First-principles data

- BaRh2Cu intermetallic (R-3m): rev-vdW-DF2 ΔH_f -0.1 eV atom⁻¹
- rock-salt VN (Fm-3m): DFT-r2SCAN ΔH_f -1.2 eV atom⁻¹ [experimental value: formation enthalpy -217.1 kJ/mol (cubic, 298 K)]
- barium copper chromium selenide (BaCuCrSe3) (Cmcm): DFT-r2SCAN ΔH_f -1.2 eV atom⁻¹
- indium titanium oxide (InTiO3) (C2/m): r²SCAN+U ΔH_f -2.6 eV atom⁻¹
- Al3Ga3N3P2As (P1), 2/2 SL: SevenNet-0 (machine-learned potential) ΔH_f -0.4 eV atom⁻¹
- thallium(I) tungstate (Tl2WO4) (I-42m): DFT-PBEsol ΔH_f -1.6 eV atom⁻¹ [experimental value: Tl2WO4 (phase not stated): formation enthalpy -1159 kJ/mol, or -1.716 eV/atom (298 K)]
- CdTiP2O8 (C2/m): MACE-MPA-0 (machine-learned potential) ΔH_f -2.5 eV atom⁻¹
- KMnBr2Cl (P4/mmm): r²SCAN+U+rVV10 ΔH_f -1.6 eV atom⁻¹
- TiCuSn4 intermetallic (P4/mcc): DFT-r2SCAN ΔH_f 0.0 eV atom⁻¹
- titanium gallium oxide (Ti6Ga2O) (Fm-3m): DFT-r2SCAN ΔH_f -0.9 eV atom⁻¹
- ytterbium iron garnet (Yb3Fe5O12): r²SCAN+U ΔH_f -2.4 eV atom⁻¹
- CsAlSbH (R3m): r²SCAN+rVV10 ΔH_f -0.5 eV atom⁻¹
- bismite (bismuth trioxide): DFT-r2SCAN ΔH_f -1.3 eV atom⁻¹ [experimental value: formation enthalpy -573.9 kJ/mol]
- Zr4TiAl3 intermetallic (Pmma): DFT-r2SCAN ΔH_f -0.4 eV atom⁻¹
- Ni2VTeSe2 (P21/m): r²SCAN+rVV10 ΔH_f -0.5 eV atom⁻¹
- UAsS (P4/nmm): DFT-r2SCAN ΔH_f -1.5 eV atom⁻¹
- LaYPdCu intermetallic (F-43m): DFT-r2SCAN ΔH_f -0.5 eV atom⁻¹
- zinc gallium tin phosphide (ZnGa2SnP4) (I-4): DFT-r2SCAN ΔH_f -0.4 eV atom⁻¹
- titanium chromium indium carbide (Ti4Cr2In3C3) (C2/c): DFT-r2SCAN ΔH_f -0.5 eV atom⁻¹
- indium aluminum telluride (In2AlTe3) (C2/m): r²SCAN+D4 (remark: doubtful: it includes the strain energy of another functional's geometry) ΔH_f -0.5 eV atom⁻¹
- TaNiCu4 intermetallic (F-43m): TM ΔH_f 0.0 eV atom⁻¹
- Ba2Sr6Pt intermetallic (Fm-3m): DFT-r2SCAN ΔH_f -0.3 eV atom⁻¹
- rubidium sodium indium bromide (Rb2NaInBr4) (P2/m): PET-OMat-S (machine-learned potential) ΔH_f -1.5 eV atom⁻¹
- rhodium titanium nitride (RhTi4N3) (I4mm): DFT-r2SCAN ΔH_f -1.6 eV atom⁻¹
- Sn2Si2CGe3 (Cmm2): MS-PBEl (remark: doubtful: it includes the strain energy of another functional's geometry) ΔH_f 0.3 eV atom⁻¹
- CsKRe2O8 (R-3m): DFT-r2SCAN ΔH_f -2.0 eV atom⁻¹
- spinel iron thiochromite: OFR2 ΔH_f -0.8 eV atom⁻¹ [experimental value: formation enthalpy -488 kJ/mol, or -0.723 eV per atom (at 298 K, by galvanic cell measurements)]
- hafnium zirconium indium nitride (HfZrInN) (P-3m1): DFT-PBEsol ΔH_f -1.2 eV atom⁻¹
- La2Ni17 intermetallic (R-3m): PET-OMat-S (machine-learned potential) ΔH_f -0.2 eV atom⁻¹
- potassium aurate(III) (KAuO2) (Cmcm): DFT-PBEsol (remark: doubtful) ΔH_f -0.8 eV atom⁻¹
- LiNiSbO4 (Imma): r²SCAN+rVV10 ΔH_f -1.7 eV atom⁻¹
- Mg4Ta2Pd3Ir3 intermetallic (P4/mmm): rev-vdW-DF2 ΔH_f -0.5 eV atom⁻¹